Calculated properties

1. ZrTaTe$_4$ (space group No. 164), uniaxial strain ∥ [11$\bar{2}$0]: -1.5%: rev-vdW-DF2 cell parameter a 3.791 Å, cell length c 13.54 Å, calculated density 7.780 g/cm3, average nearest-neighbor distance ⟨d$_{NN}$⟩ 2.846 Å, d$_{min}$(Zr–first shell) 2.879 Å, longest Zr bond length in the first coordination shell 2.887 Å
2. WNbS2Se2 (space group P-6m2): PBE+D3(BJ) cell parameter a 3.275 Å, cell length c 12.41 Å, calculated density 7.187 g/cm3, average nearest-neighbor distance ⟨d$_{NN}$⟩ 2.501 Å
3. hexagonal ReB$_2$: DFT-PBEsol cell parameter a 2.895 Å, cell length c 7.464 Å, calculated density 12.74 g/cm3, average nearest-neighbor distance ⟨d$_{NN}$⟩ 1.955 Å [measured: a = 2.899, c = 7.475 Å (powder, 300 K, X-ray diffraction), density = 12.669 g/cm³ (X-ray)]
4. In2SeS (space group Pm), Sb substituting for S (site 2 of 2), 1 in 8: r2SCAN+D3(BJ) cell parameter a 6.920 Å, b-axis lattice constant 3.995 Å, cell length c 8.584 Å, ⟨d⟩ from the doped site to its 3 NNs 2.761 Å, relative variation of the volume per atom 1.559 %
5. CuAu-ordered GaAlAs$_2$ (space group No. 115), uniaxial strain ∥ [001]: +1.6%: DFT-PBEsol cell parameter a 3.991 Å, cell length c 5.750 Å, calculated density 4.470 g/cm3, average nearest-neighbor distance ⟨d$_{NN}$⟩ 2.459 Å, d$_{min}$(As–first shell) 2.459 Å, longest As bond length in the first coordination shell 2.460 Å
6. NaLiHg (space group P-6m2): DFT-PBE cell parameter a 4.916 Å, cell length c 3.462 Å
7. gamma-TiCu: DFT-PBEsol cell parameter a 3.078 Å, cell length c 5.834 Å, calculated density 6.694 g/cm3, average nearest-neighbor distance ⟨d$_{NN}$⟩ 2.565 Å [measured: a = 3.11 Å (TiCu type (B11), Ti-rich side); TiCu (amorphous): density = 6.25 g/cm³]
8. InF$_3$ (space group No. 167): DFT-PBEsol (remark: doubtful) cell parameter a 5.345 Å, cell length c 14.56 Å [measured: a = 5.419, c = 14.43 Å (VF3 type)]
9. LiScS2 (space group R-3m), at 2 GPa: DFT-PBEsol cell parameter a 3.620 Å, cell length c 17.77 Å, calculated density 2.867 g/cm3, average nearest-neighbor distance ⟨d$_{NN}$⟩ 2.553 Å, d$_{min}$(Li–first shell) 2.579 Å, longest Li bond length in the first coordination shell 2.579 Å [measured: LiScS2 (R-3m) at ambient pressure: a = 3.687 Å (powder diffraction)]
10. CdO (space group Fm-3m): DFT (r2SCAN) cell parameter a 4.724 Å, calculated density 8.088 g/cm3, average nearest-neighbor distance ⟨d$_{NN}$⟩ 2.362 Å [measured: a = 4.69 Å, density = 8150 kg/m³ (cubic, 298 K)]
11. cubic BaF$_2$ (space group No. 225): DFT-PBEsol cell parameter a 6.166 Å, calculated density 4.969 g/cm3, average nearest-neighbor distance ⟨d$_{NN}$⟩ 2.670 Å [measured: a = 6.199 Å (fluorite), density = 4.89 g/cm³ (undoped)]
12. fcc Zr: DFT-PBEsol cell parameter a 4.464 Å, calculated density 6.811 g/cm3, average nearest-neighbor distance ⟨d$_{NN}$⟩ 3.157 Å [measured: Zr (P63/mmc): density = 6500 kg/m³ (343 K)]